HSE06 predicts that TlCuF5 (C2/c) has a calculated least direct gap of 3.25 eV and a calculated band gap with spin-orbit coupling of 3.24 eV.

r²SCAN predicts that Co2B (I4/mcm) has a density of states within about 0.4 eV of the Fermi level of 0.646 states/eV per atom, a spin polarisation near the Fermi level of -60.13 % and a largest spin moment on one atom of 1.451 μB. As measured, Co2B (I4/mcm) has an ordered moment of 0.81 μB (single crystal, for Co, magnetometry).

r²SCAN predicts that BiScWO6 (P-31c) has a calculated least direct gap of 2.39 eV and a calculated band gap with spin-orbit coupling of 1.57 eV.

HSE06 gives germanium at the aluminum position (site 2 of 2) in La12AgAl3 (P4/mmm) (1 in 6) a density of states within about 0.4 eV of the Fermi level of 1.005 states/eV per atom.